Calculated properties

At the SCAN level, B₃N₂P (#156) (remark: doubtful: the gap is so narrow that the bands may be crossed or inverted) shows a computed direct gap Eg,dir of 2.034 eV.

According to r²SCAN+D3(BJ), C₁₀H₈N₆ (#14) (under +2.25% shear between [100] and [010]) has a computed direct gap Eg,dir of 3.430 eV.

At the DD-r²SCANH level, CsCaSbCl6 (P312) (-0.5% biaxial strain in the (0001) plane) shows a computed direct gap Eg,dir of 6.015 eV and a median energy of optical excitations of 10.81 eV.

According to HLE17, Al₃GaPAs₃ (#38) (+1.5% equibiaxial strain in (001)) has a computed direct gap Eg,dir of 1.521 eV.

At the HSE06 hybrid DFT level, the (010) surface of Hg₂MgS₃ (#44) (6.1 Å slab) shows a computed direct gap Eg,dir of 2.486 eV.

At the r2SCAN meta-GGA level, Cd₂PbSeTe₂ (#156) (at p = 2 GPa) shows a computed direct gap Eg,dir of 0.842 eV.

According to HISS, famatinite (Cu₃SbS₄) (remark: doubtful) has a computed direct gap Eg,dir of 0.855 eV. Measurements on it find a band gap of 0.74 eV (famatinite, 298 K).

According to DFT (PBEsol), Lu₂O₂S (#194) (using the Sc₂O₂S cell parameters) has a computed direct gap Eg,dir of 3.026 eV. In experiments on Lu2O2S (P-3m1), the optical gap is 4.48 eV (at an unstated temperature, by diffuse reflectance, on a powder).

According to r²SCAN+D3(BJ), C₆H₁₄P₄O₄Te₂ (#2) ((001)-plane biaxial strain: +2.4%, cell clamped out of plane) has a computed direct gap Eg,dir of 0.830 eV.

At the DD-r²SCANH level, AlGa₂ScO₆ (#12) shows a computed direct gap Eg,dir of 4.509 eV.

At the DFT (PBEsol) level, NaSbTe₂ (#99) (remark: doubtful: the gap is so narrow that the bands may be crossed or inverted) shows a computed direct gap Eg,dir of 0.086 eV. When NaSbTe2 (alloy, Fm-3m) is measured, the band gap is 0.47 eV.

According to HSE06 hybrid DFT, V₂MgO₆ (#12) (-0.8% equibiaxial strain in (010)) has a computed direct gap Eg,dir of 4.452 eV.

At the HSE06 hybrid DFT level, CaO3 (Aea2) shows a computed direct gap Eg,dir of 4.774 eV.

At the HSE06+D3(BJ) level, MoW₃S₂Se₆ (#156) (+1.5% equibiaxial strain in (0001)) shows a computed direct gap Eg,dir of 1.036 eV, an energy relative to the unstrained structure of 7.250 meV/atom and a mean in-plane stress (negative in compression) of 4.116 GPa.

According to DFT (PBEsol), H₄SnNI₃ (#146) has a computed direct gap Eg,dir of 0.989 eV.

According to CAM-B3LYP, Mg₄CaBaAs₄ (#65) has a computed direct gap Eg,dir of 3.701 eV and a median energy of optical excitations of 6.671 eV.

According to HSE06+D3, C₆H₈N₈O₈ (#12) has a computed direct gap Eg,dir of 2.131 eV and a reciprocal of the direction-averaged inverse hole effective mass of 1.316 m_e.

According to HSE06 hybrid DFT, Ga3In4As4Sb3 (R3m) has a computed direct gap Eg,dir of 0.410 eV.

According to HSE06 hybrid DFT, Cd₅S₃Se₂ (#71) (under +2.25% shear between [001] and [100]) has a computed direct gap Eg,dir of 0.905 eV, an energy relative to the unstrained structure of 1.296 meV/atom and a shear stress of 0.857 GPa.

At the HSE06 hybrid DFT level, Zn₂Ag₂TeO₆ (#12) (at p = 16 GPa) shows a computed direct gap Eg,dir of 1.984 eV.

According to AM05, Zn₄S₃Se (#115) has a computed direct gap Eg,dir of 1.822 eV.

According to HSE06 hybrid DFT, HfZr2TiO8 (Pm) (+2% biaxial strain in the (001) plane) has a computed direct gap Eg,dir of 5.193 eV.

At the HSE06+D3 level, B₂ClBr₅ (#6) shows a computed direct gap Eg,dir of 5.354 eV.

According to PBE0, Al₂CaC₂ (#164) (-2.4% equibiaxial strain in (0001)) has a computed direct gap Eg,dir of 3.525 eV.

According to HSE06 hybrid DFT, the (11-20) surface of B₂NP (#160) (7.3 Å slab) has a computed direct gap Eg,dir of 1.887 eV.

According to B3PW91, PtHfS₄ (#164) has a computed direct gap Eg,dir of 2.394 eV.

At the PBEsol0 level, AlAg₂BS₄ (#82) shows a computed direct gap Eg,dir of 3.990 eV.

At the DFT (PBEsol) level, the (11-20) surface of In₂SrN₂ (#194) (3.5 Å slab) shows a computed direct gap Eg,dir of 0.735 eV.

At the HSE06 hybrid DFT level, SnCd₂O₄ (#74) (using the Mg₂SnO₄ cell parameters) shows a computed direct gap Eg,dir of 2.494 eV.

At the RS-DDH level, PtHgCl₆ (#12) (+3% uniaxial strain parallel to [001]) shows a computed direct gap Eg,dir of 3.196 eV.

According to HSE06 hybrid DFT, Ge₂ZrTiO₈ (#35) has a computed direct gap Eg,dir of 3.621 eV.

According to sX-LDA, alpha-cristobalite SiO₂ (#92) has a computed direct gap Eg,dir of 7.099 eV and a reciprocal of the direction-averaged inverse hole effective mass of 1.869 m_e. Measurements on SiO2 (P42/mnm) find an optical gap of 8.75 eV (single crystal, 290 K, optical absorption threshold).